Calculated properties

* Se4 Sn3 Sr1 in Pm: HSE06 computed energy gap 0.89 eV
* Au1 K1 Se1 in Cmcm: r2SCAN computed energy gap 2.22 eV
* Ag1 Mg8 Zn2 in Immm: r2SCAN computed energy gap 0.00 eV
* Ge1 Mg2 Zn3 in R-3m: r2SCAN computed energy gap 0.00 eV
* Si5As2 in C2/m: HSE06 computed energy gap 0.92 eV
* N4 Si1 Sn1 Zn2 in I-4: HSE06 computed energy gap 2.77 eV
* Ir1 Rb1 S2 in R3m: HSE06 computed energy gap 2.33 eV
* As2 Ga3 In2 Sb3 in Imm2: PBEsol computed energy gap 0.00 eV
* Tl2PbCu(NO2)6 in Fmmm: r2SCAN+U computed energy gap 0.93 eV
* AuS2Cl in C2221: r2SCAN+D3(BJ) computed energy gap 1.18 eV
* Ca6MgCd3Ga2 in I4mm: r2SCAN-L computed energy gap 0.00 eV
* Br6 In1 Na2 Pu1 in R3: HSE06 computed energy gap 2.71 eV
* B2 Cu2 Hg3 Se8 Zn1 in C2: HSE06 computed energy gap 0.95 eV
* C2 N2 Nb3 W1 in P3m1: vdW-DF3-opt2 computed energy gap 0.00 eV
* TiW2 in Cmme: LDA computed energy gap 0.00 eV
* PtNiAl2 in I-4m2: HSE03 computed energy gap 0.00 eV
* Gd6 Np1 O12 in R-3: HSE06 computed energy gap 3.71 eV
* KNa2P in Fm-3m, (110) surface, 7.6 Å film: HSE12s computed energy gap 0.57 eV
* Cd1 Pb1 Se2 in R-3m, uniaxial strain ε = +2% along [0001]: GW (G0W0 from r2SCAN) computed energy gap 0.97 eV
* Bi1 Ga1 O6 Te1 in P-31c: HSE06 computed energy gap 3.53 eV [measured: Bi1 Ga1 O6 Te1 (P312): band gap 3.49 eV (298 K, UV-vis diffuse reflectance)]
* Ba1 La5 P6 in C2/m: r2SCAN+rVV10 computed energy gap 0.00 eV
* ε-tungsten semicarbide: HSE12s computed energy gap 0.00 eV [measured: W2C (hexagonal): band gap 0 eV (a metal, no gap)]
* B2 Ba2 Ca1 O14 Si4 in I-42m: HSE06 computed energy gap 6.68 eV
* Cr1 Cs1 F6 K2 in P21/c: HSE06 computed energy gap 5.99 eV
* SrV4O8 in C2/m: HSE06 computed energy gap 1.95 eV
* SrAuIn in Pnma, +2.25% biaxial strain in the (001) plane: MS-PBEl computed energy gap 0.00 eV
* Ag1 Cd2 Ga1 S2 Se2 in Pm: HSE06 computed energy gap 0.18 eV
* magnesium sulphate in Pmn21: HSE06 computed energy gap 7.82 eV
* Li2Cr2O7·2H2O in Cc: HSE06 computed energy gap 4.30 eV
* Ag1 Ca1 F6 Pd1 in C2/c: HSE06 computed energy gap 1.79 eV
* C1 Mn2 Si2 Ta2 in I4/mmm: HSE06 computed energy gap 0.00 eV
* Se4 Si1 V4 in Pbam: HSE06 computed energy gap 0.00 eV